DFT results

Task: estimate the HSE06 result for a neutral Pt vacancy (site 1 of 2) in Cs2Pt3Te4 in Fmmm (36-atom cell).
Answer: calculated largest energy gap near the Fermi level 1.222 eV

Task: estimate the DD-r2SCANH result for an Al atom occupying a B lattice site in cubic CuBC₄N₄ in P4̄3m, No. 215 (1 in every 4 substituted).
Answer: calculated largest energy gap near the Fermi level 6.003 eV and calculated ε(lowest unoccupied) − ε(highest occupied) 6.003 eV

Q: What does HSE06 give for a Sb atom occupying an As lattice site (next to 2 Ga and 2 In) in tetragonal In₂GaAlAs₄ in P4̄m2, No. 115 (1 in every 16 substituted)?
A: The calculated largest energy gap near the Fermi level is 0.894 eV and the calculated ε(lowest unoccupied) − ε(highest occupied) is 0.894 eV.

Q: What does LDA give for a Mg atom occupying a Si lattice site in orthorhombic SiS₂ (1 in every 12 substituted)?
A: The calculated largest energy gap near the Fermi level is 2.506 eV and the calculated ε(lowest unoccupied) − ε(highest occupied) is 0.000 eV.

Task: estimate the DD-r2SCANH result for the neutral Ti vacancy in monoclinic La₂Ti₂O₇ in C2/m, No. 12 (33-atom host supercell).
Answer: calculated largest energy gap near the Fermi level 4.708 eV and calculated ε(lowest unoccupied) − ε(highest occupied) 4.708 eV
In the lab, La2Ti2O7 (P21) shows an optical gap of 4.05 eV (from a Tauc plot, at an unstated temperature, by diffuse reflectance, on a powder).

Task: estimate the BEEF-vdW result for a Fe atom occupying a Hg lattice site in cinnabar-type HgO (1 in every 12 substituted) (remark: doubtful: the moment doesn't fit the electron count, so bands are partly filled on this k-mesh).
Answer: calculated largest energy gap near the Fermi level 0.251 eV and calculated ε(lowest unoccupied) − ε(highest occupied) 0.000 eV
In experiments on undoped HgO (Pnma), the band gap is 2.2 eV.

Task: estimate the HSE06 result for an In atom occupying a Ti lattice site in orthorhombic Hf₂TiGeO₈ in Pmmm, No. 47 (1 in every 4 substituted).
Answer: calculated largest energy gap near the Fermi level 3.240 eV and calculated ε(lowest unoccupied) − ε(highest occupied) 0.000 eV

Task: estimate the HSE06 result for a Cd atom occupying a Sn lattice site in 1T-SnSe₂ in P3̄m1, No. 164 (1 in every 9 substituted).
Answer: calculated largest energy gap near the Fermi level 0.875 eV and calculated ε(lowest unoccupied) − ε(highest occupied) 0.000 eV
In experiments on undoped SnSe2 (1T layered hexagonal (trigonal), P-3m1), the band gap is 1.0 eV (optical absorption).

Task: estimate the r²SCAN result for hexagonal Sr₃CoC₃N₃ in P6₃/m, No. 176.
Answer: calculated largest energy gap near the Fermi level 1.237 eV and calculated ε(lowest unoccupied) − ε(highest occupied) 1.237 eV

Task: estimate the rVV10 result for a neutral W-on-Se antisite (site 4 of 7) in monoclinic W₃MoSSe₇ in Pm, No. 6 (24-atom host supercell) (remark: doubtful: the moment doesn't fit the electron count, so bands are partly filled on this k-mesh).
Answer: calculated largest energy gap near the Fermi level 0.461 eV and calculated ε(lowest unoccupied) − ε(highest occupied) 0.000 eV

Task: estimate the HISS result for a 2D sheet of Ga₂Te₅.
Answer: calculated largest energy gap near the Fermi level 1.601 eV and calculated ε(lowest unoccupied) − ε(highest occupied) 1.601 eV

Q: What does HSE06 give for a Cd atom occupying a Bi lattice site (3-fold site) in rhombohedral CaBi₂TiO₆ in R3, No. 146 (1 in every 6 substituted)?
A: The calculated largest energy gap near the Fermi level is 2.536 eV, the calculated ε(lowest unoccupied) − ε(highest occupied) is 0.809 eV, the total magnetization of the cell is 1 μB and the maximum local spin moment is 0.210 μB.

Task: estimate the HSE06 result for Ga5Al3N8 in R3m.
Answer: calculated largest energy gap near the Fermi level 3.457 eV and calculated ε(lowest unoccupied) − ε(highest occupied) 3.457 eV

Task: estimate the HSE06 result for a P atom occupying a S lattice site (next to 4 Cd) in triclinic Cd₄HgS₂Se₃ in P1, No. 1 (1 in every 6 substituted).
Answer: calculated largest energy gap near the Fermi level 1.086 eV and calculated ε(lowest unoccupied) − ε(highest occupied) 0.000 eV

Task: estimate the HSE06 result for an Al atom occupying a Zn lattice site (site 2 of 4) in trigonal Zn₄SeTe₃ in P3m1, No. 156 (6.25% Al-doped).
Answer: calculated largest energy gap near the Fermi level 1.150 eV and calculated ε(lowest unoccupied) − ε(highest occupied) 0.000 eV

Q: What does HSE06 give for Ga substituting for Cu in orthorhombic CuGeO3 in Pmma (1 in 6) (remark: not the ground state; doubtful: the moment doesn't fit the electron count, so bands are partly filled on this k-mesh)?
A: The calculated largest energy gap near the Fermi level is 2.634 eV, the calculated ε(lowest unoccupied) − ε(highest occupied) is 0.000 eV, the total magnetization of the cell is 4.25 μB and the maximum local spin moment is 0.748 μB.
When undoped CuGeO3 (Pmma) is measured, the optical gap is 3.5 eV (roughly, at an unstated temperature, from the absorption edge).

Task: estimate the r2SCAN+D3(BJ) result for a Se atom occupying a P lattice site in triclinic AgPS₄ in P1̄, No. 2 (1 in every 6 substituted).
Answer: calculated largest energy gap near the Fermi level 0.444 eV and calculated ε(lowest unoccupied) − ε(highest occupied) 0.000 eV

Task: estimate the HSE06 result for a Sn atom occupying an In lattice site in tetragonal InPO₄ in I4₁/amd, No. 141 (1 in every 6 substituted).
Answer: calculated largest energy gap near the Fermi level 2.796 eV and calculated ε(lowest unoccupied) − ε(highest occupied) 0.000 eV
When undoped InPO4 (orthorhombic, Cmcm) is measured, the band gap is 4.5 eV.

Q: What does HSE06 give for a Bi atom occupying an Os lattice site in monoclinic RuOsTe₄ in P2/m, No. 10 (1 in every 4 substituted)?
A: The calculated largest energy gap near the Fermi level is 0.386 eV and the calculated ε(lowest unoccupied) − ε(highest occupied) is 0.000 eV.

Q: What does CAM-B3LYP give for a neutral Bi-on-Se antisite (next to 6 Sb) in BiSb5Se3Te6 in P3m1 (45-atom cell)?
A: The calculated largest energy gap near the Fermi level is 0.460 eV and the calculated ε(lowest unoccupied) − ε(highest occupied) is 0.000 eV.

Q: What does HSE06 give for rhombohedral AuGaS₂ in R3̄m, No. 166?
A: The calculated largest energy gap near the Fermi level is 1.558 eV and the calculated ε(lowest unoccupied) − ε(highest occupied) is 1.558 eV.

Q: What does HISS give for WMo3S6Te2 in P3m1?
A: The calculated largest energy gap near the Fermi level is 0.953 eV and the calculated ε(lowest unoccupied) − ε(highest occupied) is 0.953 eV.

Q: What does HSE06 give for a neutral Te-on-Se antisite (site 3 of 4) in trigonal MgZn₂Se₂Te in P3m1, No. 156 (48-atom host supercell)?
A: The calculated largest energy gap near the Fermi level is 1.411 eV and the calculated ε(lowest unoccupied) − ε(highest occupied) is 1.411 eV.

Q: What does AM05 give for a neutral Li vacancy (site 2 of 6) in Li6CuB4O10 in P1 (42-atom cell)?
A: The calculated largest energy gap near the Fermi level is 3.074 eV and the calculated ε(lowest unoccupied) − ε(highest occupied) is 0.030 eV.

Q: What does optB88-vdW give for rhombohedral MgV₂HfO₆ in R3, No. 146?
A: The calculated largest energy gap near the Fermi level is 0.655 eV and the calculated ε(lowest unoccupied) − ε(highest occupied) is 0.000 eV.

Task: estimate the PBE0 result for a Te atom occupying an I lattice site in rhombohedral LaFBrI in R3m, No. 160 (1 in every 7 substituted).
Answer: calculated largest energy gap near the Fermi level 2.236 eV, total magnetization of the cell 1 μB and maximum local spin moment 0.531 μB

Q: What does HSE06 give for a neutral Ge-on-Se antisite in Ge2SeTe in R3m (28-atom cell)?
A: The calculated largest energy gap near the Fermi level is 0.502 eV and the calculated ε(lowest unoccupied) − ε(highest occupied) is 0.000 eV.

Q: What does mBEEF give for a neutral P interstitial in Ga5Al3P8 in Pmm2 (32-atom cell)?
A: The calculated largest energy gap near the Fermi level is 0.643 eV and the calculated ε(lowest unoccupied) − ε(highest occupied) is 0.000 eV.

Task: estimate the HSE06+D3(BJ) result for trigonal In₂Ga₂SeTe₃ in P3m1, No. 156.
Answer: calculated largest energy gap near the Fermi level 0.351 eV and calculated ε(lowest unoccupied) − ε(highest occupied) 0.351 eV

Task: estimate the AM05 result for an As atom occupying a Bi lattice site in monoclinic LaTl₂BiSe₄ in P2/m, No. 10 (1 in every 4 substituted).
Answer: calculated largest energy gap near the Fermi level 0.429 eV and calculated ε(lowest unoccupied) − ε(highest occupied) 0.429 eV

Q: What does GW (G0W0 from r2SCAN) give for a N atom occupying an O lattice site (4-fold site) in rhombohedral Li₂HfTeO₆ in R3, No. 146 (1 in every 24 substituted)?
A: The calculated largest energy gap near the Fermi level is 3.033 eV and the calculated ε(lowest unoccupied) − ε(highest occupied) is 3.033 eV.
Measurements on undoped Li2HfTeO6 (R3) find a band gap of 3.98 eV (powder).

Q: What does HSE06 give for La2Zn2AsSbO2 in P4mm?
A: The calculated largest energy gap near the Fermi level is 0.917 eV and the calculated ε(lowest unoccupied) − ε(highest occupied) is 0.917 eV.